With r2SCAN meta-GGA, we obtain for strontium molybdate (SrMoO$_4$) (#63) a strontium electric field gradient (V$_{zz}$) of -4.77 ×10²¹ V/m², a strontium electric field gradient (EFG) asymmetry parameter of 0.22, a Sr quadrupolar coupling magnitude of 35.2 MHz, a Sr NQR frequency ν$_{NQR}$ (highest line) of 5.84 MHz, a molybdenum electric field gradient (V$_{zz}$) of -3.37 ×10²¹ V/m² and a molybdenum electric field gradient (EFG) asymmetry parameter of 0.20. When SrMoO4 (I41/a) is measured, the quadrupole coupling is 22.8 MHz (for Sr, for ⁸⁷Sr, by nuclear magnetic resonance, on a powder).
With r2SCAN meta-GGA, we obtain for CaPt$_2$Au$_3$ (#191) an average Bader volume of Ca of 14.2 Å3, an average Bader volume of Pt of 20.7 Å3 and an average Bader volume of Au of 20.7 Å3.